DFT results

| compound | symmetry | case | theory | remark | result | expt. |
|---|---|---|---|---|---|---|
| NaLiS | No. 129 | p-type conduction | HSE06 + spin-orbit coupling | - | 600 K Seebeck coefficient when doped to 1e+18 carriers per cubic centimeter 754 μV K⁻¹; 600 K Seebeck coefficient when doped to 1e+19 carriers per cubic centimeter 556 μV K⁻¹; 600 K Seebeck coefficient when doped to 1e+20 carriers per cubic centimeter 359 μV K⁻¹; 600 K Seebeck coefficient when doped to 1e+21 carriers per cubic centimeter 172 μV K⁻¹ | - |
| C<sub>8</sub>H<sub>6</sub>F<sub>3</sub>N<sub>5</sub>O<sub>2</sub> | No. 2 | - | r2SCAN+rVV10 | - | atomic volume 10.1 A^3/atom | volume = 11.22 Å³/atom (298 K, diffraction) |
| Ba<sub>4</sub>Cu<sub>8</sub>SnBiAs<sub>6</sub> | No. 121 | fixed Ba<sub>4</sub>Ag<sub>8</sub>SnBiAs<sub>6</sub> cell | GGA-PBEsol | - | DOS within ~0.4 eV of E<sub>F</sub> 0.363 states/eV per atom | - |
| YbI2 | P-3m1 | - | r2SCAN+rVV10 | - | electron band mass 0.55 m0 | - |
| La2Pd9Ag | P4/mmm | - | r²SCAN | - | interband contribution to ε<sub>2</sub> at 3 eV 15; interband contribution to ε<sub>2</sub> at 5 eV 9.7 | - |
| Ba<sub>2</sub>AuIn | No. 123 | - | r²SCAN | - | worst-axis ρ<sub>0λ</sub> 23.6 ×10⁻¹⁶ Ω m² | - |
| Sr<sub>5</sub>Bi<sub>2</sub>OS | No. 123 | - | r2SCAN + spin-orbit coupling | The undoped crystal's own electrons and holes change the coefficient by 10 μV/K or more up to 10¹⁸ per cm³ at 900 K, and the second set's often at heavier doping and lower temperature too. Those values hang on the gap, and on giving electrons and holes the same relaxation time. r2SCAN usually makes a gap too narrow | undoped electrical conductivity over relaxation time at 600 K 0.0029 ×10¹⁸ per Ω m s; undoped electrical conductivity over relaxation time at 900 K 0.054 ×10¹⁸ per Ω m s | - |
| LaAlSe2 | Pm | at 300 K | r²SCAN | - | cutoff frequency for 50% of the phonon heat transport 65 cm⁻¹; cutoff frequency for 90% of the phonon heat transport 117 cm⁻¹ | - |
| Na2InGaS4 | I-42m | - | HSE | - | atomic volume 24.9 A^3/atom | - |
| TiS<sub>2</sub> | No. 166 | - | optB86b-vdW | - | ρ 3.00 g/cm³; energy above the convex hull of competing phases 27 meV/atom; DOS at E<sub>F</sub> 0.10 per eV per atom | TiS2 (C6, P-3m1): density = 3.27 g/cm³ |
| AgAlSO5 | C2/c | - | r2SCAN-L | - | electron band mass 0.46 m0 | - |
| Sr<sub>2</sub>Ga<sub>2</sub>TiTa<sub>2</sub>O<sub>10</sub> | No. 44 | - | r²SCAN | - | net spin moment 0.00 μ_B/atom | - |
| LaMg<sub>8</sub>Pd<sub>4</sub> | No. 139 | - | r²SCAN | - | unscreened plasma frequency 3.65 eV; RMS Fermi velocity 4.57 ×10⁵ m/s; ρ<sub>0λ</sub> product 18.3 ×10⁻¹⁶ Ω m²; lowest plasma frequency ω<sub>p</sub> 3.13 eV; plasma frequency along the direction where it is highest 3.89 eV; figure of merit ρλ along the optimal transport axis 16.7 ×10⁻¹⁶ Ω m² | - |
| EuWF<sub>6</sub> | No. 12 | - | r2SCAN+U | - | unscreened plasma frequency 0.50 eV; RMS Fermi velocity 0.49 ×10⁵ m/s; ρ<sub>0λ</sub> product 115 ×10⁻¹⁶ Ω m²; lowest plasma frequency ω<sub>p</sub> 0.14 eV; plasma frequency along the direction where it is highest 0.61 eV; figure of merit ρλ along the optimal transport axis 80.1 ×10⁻¹⁶ Ω m² | - |
| U<sub>3</sub>Rh<sub>3</sub>Sb<sub>4</sub> | No. 220 | - | r²SCAN | - | U 6d orbital occupancy per atom 2.7; U 5f orbital occupancy per atom 2.9; uranium 5f band centre (filled states only, Fermi level at zero) -0.74 eV; Rh 4d orbital occupancy per atom 8.3; rhodium 4d band centre (filled states only, Fermi level at zero) -2.71 eV; Sb 5s orbital occupancy per atom 1.5 | - |
| ZnIn<sub>2</sub>Te<sub>4</sub> | No. 121 | - | r²SCAN | signs depend on the cell's orientation | second-order NLO tensor element d<sub>14</sub> -98.0 pm/V | - |
| P<sub>2</sub>TeS<sub>2</sub> | No. 12 | - | r2SCAN+rVV10 | - | ρ 3.64 g/cm³; energy above the convex hull of competing phases 164 meV/atom; atomization energy per atom 3.13 eV per atom | - |
| K<sub>4</sub>Ni<sub>3</sub>Si<sub>12</sub>P<sub>8</sub> | No. 223 | - | r²SCAN | - | ρ 3.03 g/cm³; energy above the convex hull of competing phases 250 meV/atom; atomization energy per atom 3.90 eV per atom | - |
| ScZr<sub>5</sub>Al<sub>3</sub> | No. 193 | - | r²SCAN | metallic, and in good metals electrons carry most of the heat | B/G ratio 1.74; speed of longitudinal sound waves 5.86 km s⁻¹; sound velocity v<sub>T</sub> (shear mode) 3.34 km s⁻¹; mean sound velocity v<sub>m</sub> 3.72 km s⁻¹; Debye temperature θ<sub>D</sub> 403 K; glass limit of κ<sub>lat</sub> 0.93 W/(m·K) | - |
| PN<sub>2</sub>H | No. 19 | - | r²SCAN | - | electron m* (∥ c) 0.73 m0; electron effective mass along b 1.3 m0; a-axis electron effective mass 1.3 m0 | - |
| C<sub>3</sub>H<sub>12</sub>B<sub>5</sub>NO<sub>10</sub> | No. 2 | - | r2SCAN+rVV10 shifted to the HSE06 gap | - | refractive index extrapolated to infinite wavelength 1.53; electronic contribution to the dielectric constant 2.35; real part of the complex refractive index at 589 nm 1.54; long-wavelength refractive-index anisotropy 0.037; 589 nm birefringence 0.038; V-number 83 | - |
| MoNi5 | Cmmm | at 8 GPa | EAM (force field) | - | lowest optical-branch frequency at the BZ center (negative for an imaginary mode) 179.3 cm⁻¹ | - |
| SrCuSeF | P4/nmm | - | LDA | - | theoretical direct band gap 1.057 eV | SrCuSeF (P4/nmm): optical gap = 2.8 eV (at an unstated temperature, by optical transmission, on a film) |
| Ag<sub>2</sub>NpI<sub>6</sub> | No. 146 | - | r2SCAN+rVV10 | - | theoretical electronic band gap 0.81 eV | - |
| Ga<sub>2</sub>B<sub>2</sub>O<sub>5</sub> | No. 15 | - | HSE | - | atomic volume 13.7 A^3/atom | - |
| MgB<sub>2</sub>C<sub>2</sub> | No. 64 | H interstitial defect, optimal growth conditions for forming the defect | r2SCAN with HSE06 band edges | - | defect formation energy at the valence band maximum (q = +1) 0.44 eV; defect formation energy at the valence band maximum (q = -1) 3.08 eV | - |
| Na<sub>2</sub>BiPaO<sub>6</sub> | No. 146 | - | r²SCAN | - | energy above hull (E<sub>hull</sub>) 27 meV/atom; atomization energy per atom 5.07 eV per atom; ρ 6.89 g/cm³; heat of formation with spin-orbit effects included -2.254 eV per atom | - |
| Pd(001) on pseudobrookite-structured Ta<sub>3</sub>N<sub>5</sub>(011) | - | - | r2SCAN+rVV10 | - | metal–substrate distance 1.02 Å | - |
| cubic Ge(110)/cubic CdS(110) stack | - | - | HSE | this method missed its lab check | conduction band offset ΔE<sub>c</sub> (positive if lower in CdS) 0.44 eV | the interface of Ge with CdS: conduction band offset = 0 eV (in size, amorphous Ge on cleaved CdS, photoemission) |
| Ba<sub>2</sub>PuO<sub>3</sub>N | No. 71 | - | r²SCAN | - | VB1–VB2 splitting in the spin channel of the VBM 0.08 eV | - |
| AgCu2PS4 | Pmn21 | Cl on S's site, site 4b at 0.22 0.66 0.63 | r2SCAN with HSE06 band edges | - | zero-phonon transition energy for electron capture by the q = 0 defect 1.31 eV; reorganisation energy λ for electron capture by a centre of charge 0 0.58 eV; mean phonon energy ħω for electron capture at q = 0 30 meV; classical energy barrier to non-radiative electron capture by the defect in charge state 0 0.24 eV; emission maximum assuming radiative electron capture by a center of charge 0 0.74 eV; full width at half maximum of the emission band at 300 K for electron capture at charge 0 0.43 eV | - |
| Rb<sub>3</sub>MoF<sub>7</sub> | No. 8 | - | r2SCAN+U | - | minimum molybdenum–fluorine bond distance d<sub>min</sub> 2.02 Å; minimum rubidium–fluorine bond distance d<sub>min</sub> 2.69 Å | - |